Computed values

According to PET-MAD-S 1.6 (machine-learned potential), LiZnN (#216) (pressurized to 5 GPa) (remark: without LO-TO splitting) has a highest-frequency Γ mode without LO–TO splitting of 509 cm-1.
Experimentally, Cs2PdC2 (P-3m1) has a highest zone-centre phonon of 1841 cm⁻¹ (powder, Raman). At the PBEsol level, Cs2PdC2 (#164) (remark: without LO-TO splitting) shows a highest-frequency Γ mode without LO–TO splitting of 1824 cm-1.